First-principles data

* NpInLiBr₆ (#163): r2SCAN+rVV10 shifted to the HSE06 gap long-wavelength limit of the optical refractive index n_∞ 2.13, clamped-ion dielectric permittivity ε(∞) 4.55, index of refraction n for 589 nm light 1.60, double refraction at long wavelengths 0.029, Δn at 589 nm 0.130, lowest photon energy with direct absorption coefficient α_dir ≥ 1 μm⁻¹ 1.59 eV
* Nb₃BiO₉ (#11): r2SCAN bulk modulus B 117 GPa
* PbSnTl₂Te₃ (#8): PBEsol formation enthalpy -0.2 eV/atom
* GaPdPtMg (#47): PBEsol formation enthalpy -0.7 eV/atom
* YPt2In (P63/mmc): r2SCAN ε_2^inter(0.5 eV) 91, ε_2^inter(0.75 eV) 47, ε_2^inter(1 eV) 27, ε_2^inter(1.25 eV) 21, ε_2^inter(1.5 eV) 17, ε_2^inter(2 eV) 13
* Ir₂NiLa₄ (#12): r2SCAN reflectance (λ = 450 nm) 39 %, reflectance (λ = 550 nm) 48 %, reflectance (λ = 633 nm) 50 %, reflectance (λ = 650 nm) 51 %
* Ag₂SbS₃ (#71): r2SCAN Re ε_r at 633 nm wavelength 6.0, optical dielectric constant (imaginary part, 633 nm) 5.7
* Zn₂MgO₃ (#9): r2SCAN orientationally averaged static dielectric constant ε(0) 7.4, average polar phonon energy 75 meV, average phonon energy 44 meV
* CuBC₄N₄ (copper(I) tetracyanoborate) (#215): r2SCAN, of the electrons alone, at long wavelengths index of refraction (n) 1.767, optical anisotropy Δn 0.000
* ordered Cd₀.₅Zn₀.₅O (#33), cadmium-on-zinc antisite, under the most favorable growth conditions for the defect: r2SCAN with HSE06 band edges formation energy (charge 0, Fermi level at VBM) 0.43 eV
* PtPd₂V (#139): r2SCAN minimum Pd–Pd interatomic distance 2.71 Å, V–Pt nearest-neighbor distance 2.71 Å
* Al₄Si₃N₈ (#156): r2SCAN ε(0) 8
* GaSb, W migration by the interstitial mechanism, zinc-blende, charge 0: HSE06 (remark: At the highest saddle the closed shell isn't the lowest electronic state; If the spin changes on the way, to 2 unpaired electrons, the barrier in r2SCAN in the smaller cell could be as low as 1.24 eV; In r2SCAN, in the smaller cell, this record's own spin lies at only 1.50 eV at the highest saddle of the path with 2 unpaired electrons; If the spin changes on the way, to 4 unpaired electrons, the barrier in HSE06 could be as low as 1.10 eV) 3D migration barrier 1.92 eV
* SnCa₃Se₄ (#123): r2SCAN+rVV10 Ca–Se nearest-neighbor distance 2.95 Å, Sn–Se nearest-neighbor distance 2.96 Å
* Cmcm HfSi2(010) on P63/mmc Co(0001), fit 3: r2SCAN+rVV10 work of separation per unit area 4.26 J/m^2, shortest nearest-neighbor distance across the interface 2.24 Å, V_CPD 0.262 eV
* Rh₂CoLi₂O₆ (#12): r2SCAN+U shifted to the HSE06 gap theoretical E_onset − E_g 0.08 eV, lowest photon energy with direct absorption coefficient α_dir ≥ 10 μm⁻¹ 1.76 eV, direct absorption coefficient at 589 nm 3.7 per μm, maximum theoretical PV efficiency for a 0.5-micrometer-thick absorber (direct absorption only) 26.7 %
* Y2SnTe4 (C2/m): r2SCAN with spin–orbit coupling (remark: The undoped crystal's own electrons and holes change the coefficient by 10 μV/K or more up to 10¹⁸ per cm³ at 600 K and up to 10¹⁹ at 900 K, and the second set's often at heavier doping and lower temperature too. Those values, of which some even have their sign reversed, hang on the gap, and on giving electrons and holes the same relaxation time. r2SCAN usually makes a gap too narrow. HSE06 gives these bands a gap of 0.77 eV) intrinsic carrier concentration at room temperature 3.6e+14 per cm³, intrinsic carrier concentration at 600 K 2.6e+17 per cm³, intrinsic carrier concentration at 900 K 3.2e+18 per cm³
* amorphous Si78Zr22 oxynitride with 76% N: r2SCAN with HSE06's shift (remark: a learned potential made the glass) theoretical E_g (Tauc) 3.59 eV, real part of the refractive index at 633 nm 2.144
* Pd₂CaSb (#62): r2SCAN DOS(E_F) (with SOC) 0.29 per eV per atom
* Cu2WO4 (P-1), Cl on O's site, site 2i at 0.49 0.45 0.66: r2SCAN with HSE06 band edges full width at half maximum of the emission band at room temperature for hole capture at charge 0 0.37 eV
* AlWO₄ (#12), ε_biax = -0.5% in the (010) plane: DD-r2SCANH theoretical band gap 2.9 eV
* SO₂ (sulfur dioxide) (#1), under 2 GPa: HSE06+BSE binding energy E_bind of the lowest momentum-direct exciton 3.000 eV, E_X (lowest bright state) 1.614 eV
* CdTi₃N (#221), spin-unpolarized: r2SCAN formation enthalpy -0.9 eV/atom
* Ga₄ZnAg₃La₂ (#115): r2SCAN reflection dip wavelength λ_dip 400 nm, reflectance at the dip 43 %
* ZrPdSrS₃ (#11): r2SCAN ε_2^inter(0.5 eV) 8.8, ε_2^inter(0.75 eV) 2.0, ε_2^inter(1 eV) 2.8, ε_2^inter(1.25 eV) 2.0, ε_2^inter(1.5 eV) 1.7, ε_2^inter(2 eV) 2.8
* cadmium silicon phosphide chalcopyrite: DD-r2SCANH with spin-orbit coupling theoretical band gap 2.1 eV [measured: band gap = 2.2 eV]
* Ru₃Ba₂O₁₀ (#12), 600 K: r2SCAN phonon frequency below which 50% of the heat is carried 53 cm-1, phonon frequency below which 90% of the heat is carried 362 cm-1
* In₅As₃SO₂ (#25), +0.8% uniaxial strain parallel to [100]: PBEsol total energy per atom referenced to zero strain 0.366 meV/atom, longitudinal stress in uniaxial tension (+) or compression (−) 0.563 GPa
* Co₂MoGe₃ (#26): r2SCAN electronic DOS at the Fermi energy 0.40 per eV per atom
* SnSrO₂ (#7): r2SCAN density ρ 5.69 g/cc, E_coh 4.88 eV/atom
* Ti3NbN4 (Pm-3m), dilute Au solute: r2SCAN (remark: it replaces N; with a chemical potential of -2.2 eV for the replaced atom) enthalpy of dissolution of the solute from its elemental form 4.86 eV
* Tb2Cr2C3 (C2/m): r2SCAN plasma energy 2.11 eV, root mean square (RMS) electron velocity on the Fermi surface 2.35 ×10⁵ m/s, ρλ 27.1 ×10⁻¹⁶ Ω m², minimum unscreened plasma frequency 1.54 eV, plasma frequency along the direction where it is highest 2.88 eV, ρλ product along the best axis 14.9 ×10⁻¹⁶ Ω m²